MnSbO4 (I41/a)
functional: r²SCAN+rVV10
theoretical density: 6.00 g/cm³
energy relative to competing phases: 5 meV per atom
E<sub>coh</sub>: 4.79 eV/atom

Ru<sub>2</sub>P (Fm-3m, No. 225)
functional: PET-OMAD-S (machine-learned potential)
formation energy from the elements: -0.37 eV/atom

antiperovskite Ti3InC (Pm-3m)
functional: LDA
lowest zone-centre optic mode frequency (negative when imaginary): 170.5 cm^-1

Nb<sub>3</sub>W<sub>5</sub> (R32, No. 155)
functional: PET-OMat-S (machine-learned potential)
lowest zone-centre optic mode frequency (negative when imaginary): 98.38 cm^-1

BaCu<sub>2</sub>B<sub>2</sub>O<sub>6</sub> (I4/mcm, No. 140)
functional: HSE06
calculated direct band gap: 3.91 eV

CrSCl (Pmmn, No. 59), start: r²SCAN
functional: spin-polarised G₀W₀@r²SCAN
r²SCAN-based G₀W₀ offset of the lowest unoccupied d level above the conduction band edge: 0.00 eV

alpha-GeSe (Pnma)
functional: rev-vdW-DF2
theoretical density: 5.36 g/cm³
energy relative to competing phases: 9 meV per atom
measured: density = 5.52 g/cm³ (orthorhombic)

fcc Al, at 3 GPa
functional: PET-OMAD-S (machine-learned potential)
v<sub>L</sub> (polycrystal): 7.162 km s⁻¹
polycrystalline transverse sound velocity: 3.834 km s⁻¹
Debye temperature (elastic): 510.3 K
measured: Al (Fm-3m) at ambient pressure: longitudinal speed of sound = 6.4 km/s (isotropic material), transverse speed of sound = 3.08 km/s (293 K, isotropic solid), Debye temperature = 420 K (approximate value)

CuAs<sub>2</sub> (Pa-3, No. 205)
functional: r²SCAN
calculated band gap: 0.00 eV

Y2AsTeS2 (P-4m2)
functional: r²SCAN+rVV10
net magnetic moment μ: 0.00 μB per atom

AlAgO<sub>2</sub> (I-42d, No. 122)
functional: r²SCAN
theoretical density: 5.48 g/cm³
energy relative to competing phases: 84 meV per atom
E<sub>coh</sub>: 5.13 eV/atom

NiLiAsO<sub>4</sub> (Cmcm, No. 63)
functional: r²SCAN+U
theoretical density: 4.69 g/cm³

pyrite-type OsS2 (Pa-3)
functional: WC
mean atomic volume: 14.8 Å³ per atom
measured: volume = 14.79 Å³/atom (diffraction)

MnK<sub>4</sub>OF<sub>4</sub> (R3m, No. 160)
functional: r²SCAN
net magnetic moment μ: 0.00 μB per atom

Sn<sub>2</sub>ZrO<sub>6</sub> (P-31m, No. 162)
functional: r²SCAN
mean atomic volume: 12.2 Å³ per atom

O1-NiO<sub>2</sub>
functional: r²SCAN+U+rVV10
mean atomic volume: 9.6 Å³ per atom

2H-MoTe2 (P63/mmc), sheet, 3 layers
functional: LDA
cleavage energy: 0.25 J m⁻²

C14 YOs2 (P63/mmc)
functional: PBEsol
theoretical density: 14.83 g/cm³
average nearest-neighbour interatomic distance: 2.754 Å
a-axis length: 5.248 Å
unit-cell parameter c: 8.816 Å
average Y-site bond length (16 nearest neighbors): 3.138 Å
measured: a = 5.303, c = 8.786 Å (MgZn2 type)

TiSiS (I4/mmm, No. 139)
functional: PBEsol
mean atomic volume: 14.6 Å³ per atom

double perovskite YSr<sub>2</sub>SbO<sub>6</sub>
functional: r²SCAN
net magnetic moment μ: 0.00 μB per atom

RhLa<sub>2</sub>Li (Fm-3m, No. 225)
functional: r²SCAN+rVV10
formation energy from the elements: -0.31 eV/atom

AgCs<sub>2</sub>F<sub>6</sub> (Cmc2<sub>1</sub>, No. 36)
functional: r²SCAN+rVV10
formation energy from the elements: -2.08 eV/atom

Al<sub>2</sub>Cu<sub>5</sub>B<sub>3</sub>S<sub>10</sub> (C2, No. 5)
functional: PBE
theoretical density: 3.76 g/cm³
energy relative to competing phases: 28 meV per atom
E<sub>coh</sub>: 4.20 eV/atom

RbLiO (Pnma)
functional: r²SCAN+U
lithium-7 quadrupolar coupling: 0.531 MHz